| Formula | Space group | Case | Method | Remark | Result | experiment |
|---|---|---|---|---|---|---|
| Li2ThSnBr8 | P-1 | - | r2SCAN+rVV10 | - | computed minimum vertical band gap in the presence of SOC 3.11 eV | - |
| La3Ta2N5Se2 | I4/mmm | - | r2SCAN | has imaginary modes | most negative phonon frequency -171 cm⁻¹; maximum phonon wavenumber 984 cm⁻¹; zone-center wavenumber ν_LO of the highest longitudinal mode 984 cm⁻¹ | - |
| MoNi₄ | I4/m, No. 87 | ε_biax = -1.5% in the (001) plane | TM | - | near-Fermi-level density of states (DOS, window half-width ≈ 0.2 eV) 1.064 states/eV per atom | - |
| Sn₄SiCGe₄ | P1, No. 1 | under 4 GPa | r2SCAN | - | unit cell dimension a 5.692 angstrom; length of lattice vector b 6.872 angstrom; unit cell dimension c 6.948 angstrom; crystallographic density D_x 5.881 g/cm³; mean NN distance 2.270 angstrom; shortest C–X distance (X in the first shell) 1.875 angstrom | - |
| ZrSc₂Pt₃Zn₃ | Amm2, No. 38 | - | HSE06 | - | V/N 17.4 Å³ per atom | - |
| monoclinic zirconia | P2₁/c, No. 14 | uniaxial [010] strain of -3.6% | rigid-ion Morse (force field) | - | V/N 11.8 Å³ per atom | unstrained ZrO2 (P21/c): volume = 11.88 Å³/atom (diffraction) |
| Co3Ru3In2Al4 | P4/mmm | - | r2SCAN | - | enthalpy of formation -0.37 eV atom⁻¹ | - |
| C4H8Br2N4 | P21/c | - | HSE06 | - | computed direct gap E_g^dir 4.90 eV; computed band gap including spin-orbit coupling 4.75 eV | - |
| BaCo₂GaAs | Cmme, No. 67 | spin-restricted | N12 | - | near-Fermi-level density of states (DOS, window half-width ≈ 0.4 eV) 0.724 states/eV per atom | - |
| barium triselenide | P4̄2₁m, No. 113 | under 1 GPa | HSE06 | - | computed energy gap 1.95 eV | BaSe3 (P-421m) at ambient pressure: band gap = 1.6 eV (powder, optical absorption edge) |
| strontium yttrium niobate | Pn3̄, No. 201 | - | r2SCAN | - | E_above_hull 24 meV/atom; E_coh 6.48 eV atom⁻¹; crystallographic density D_x 5.28 g/cm³ | - |
| α-CdP₂(100)/tetragonal PrOBr(001) | - | - | r2SCAN+rVV10 with HSE06 band edges | 4f levels left out | valence band step from PrOBr to CdP₂ 3.13 eV; conduction band step from PrOBr to CdP₂ -0.13 eV | - |
| BaMnRuP2 | I-4m2 | - | r2SCAN | - | modulus of elasticity in shear 48.7 GPa; E 122 GPa; Poisson's ratio 0.26; crystallographic density D_x 5.99 g/cm³; hydrostatic bulk modulus 83.0 GPa; A_U 0.30 | - |
| PrAlH₆ | R3̄m, No. 166 | - | r2SCAN | - | nearest-neighbour Al–H distance 1.72 angstrom; nearest-neighbour Pr–H distance 2.41 angstrom | - |
| Ba₂La₃Si₇ | P6̄2m, No. 189 | - | r2SCAN | - | crystallographic density D_x 4.72 g/cm³; decomposition energy ΔE_d (compound minus competing phases) 14 meV/atom; E_coh 4.71 eV atom⁻¹; density of states at the Fermi level 0.52 per eV per atom | - |
| tausonite (strontium titanate) | - | ε_biax = +2.4% in the (111) plane | HSE06 | - | computed direct gap E_g,dir 3.418 eV | unstrained SrTiO3 (cubic perovskite, Pm-3m): smallest direct gap = 3.77 eV (single crystal, 300 K, spectroscopic ellipsometry) |
| TlSrAlF₆ | Imma, No. 74 | - | r2SCAN | - | electric field gradient V_zz at Tl -9.25 ×10²¹ V/m²; Tl quadrupolar asymmetry parameter η_Q 0.31; electric field gradient V_zz at Sr 7.94 ×10²¹ V/m²; Sr quadrupolar asymmetry parameter η_Q 0.54; Sr NQCC (absolute value) 58.6 MHz; Sr NQR frequency ν_NQR (highest line) 9.52 MHz | - |
| glassy Si₀.₆₉Al₀.₃₁O₀.₇₃₈N₀.₇₃₈ | - | - | r2SCAN+rVV10 | a learned potential made the glass | optical dielectric constant 3.32; static dielectric constant 7.70 | - |
| Ba3CaSn2O6 | P-3m1 | - | r2SCAN shifted to the HSE06 gap | - | static refractive index n(0) 2.12; electronic part of the relative permittivity (ε_el) 4.50; refractive index at 589 nm 2.26; Δn(λ → ∞) 0.085; birefringence Δn at 589 nm 0.189; Abbe's number 7.7 | - |
| Cu₂Al₆O₅(BO₃)₄ | Cm, No. 8 | at 300 kelvin | r2SCAN | - | percentage ratio of third-order to harmonic forces under classical thermal sampling 12; percentage contribution of four-phonon processes to the scattering of heat-carrying phonons 12; coherences' conductivity κ_C as a percentage of total lattice thermal conductivity 22 | - |
| ordered GeSe₀.₈₇₅S₀.₁₂₅ | P1̄, No. 2 | - | r2SCAN+rVV10 | - | maximum phonon wavenumber 291 cm⁻¹; zone-center wavenumber ν_LO of the highest longitudinal mode 291 cm⁻¹; phonon band centre 140 cm⁻¹; T_D derived from the average phonon frequency 269 K; largest phonon band gap 37 cm⁻¹; zero-point energy correction 26.1 meV/atom | - |
| BaPbHf₂O₆ | R3, No. 146 | - | r2SCAN | - | enthalpy of formation -3.22 eV atom⁻¹ | - |
| IrPtB | Fdd2 | - | r2SCAN | - | density of states at the Fermi energy including spin-orbit interaction 0.45 per eV per atom; atomisation energy per atom including spin-orbit effects 6.13 eV atom⁻¹ | - |
| Rb₂LiYI₆ | Fm3̄m, No. 225 | - | PBEsol | without LO-TO splitting | top zone-centre optical mode 218 cm⁻¹ | - |
| inverse spinel zinc orthostannate | P4₁22, No. 91 | - | r2SCAN | - | temperature derivative of the valence band maximum energy at room temperature without thermal expansion 0.36 meV/K; fixed-lattice zero-point renormalisation of the valence band edge 259 meV; VBM renormalization at room temperature without thermal expansion 314 meV | - |
| chalcopyrite BeGeN₂ | - | - | PBEsol | - | computed energy gap 3.12 eV | BeGeN2 (Pmc21): band gap = 4.9 eV (powder, diffuse reflectance) |
| Li4SrSb2 | R-3m | +4.5% shear strain between [1-100] and [0001] | HSE06 | - | computed energy gap 1.02 eV | - |
| Ca₃V₂O₃S₄ | P6₃, No. 173 | - | r2SCAN | - | N_V (300 K) 3.9e+20 cm^-3; valence-band separation E_v1 − E_v2 within the VBM spin channel 0.00 eV; energy offset to the valence-band maximum of the other spin channel 0.82 eV | - |
| RuPO4 | Cmcm | - | HSE06 | - | computed energy gap 2.32 eV | - |
| ordered TlI₀.₂Cl₀.₈ | C2/m, No. 12 | - | HSE06 | - | computed energy gap 2.88 eV | - |
| ScNiZn₂ | F4̄3m, No. 216 | - | r2SCAN | - | computed energy gap 0.00 eV | - |
| Cu₂GeF₈ | C2/m, No. 12 | - | r2SCAN+U+rVV10 | - | net spin moment 0.00 μB/atom | - |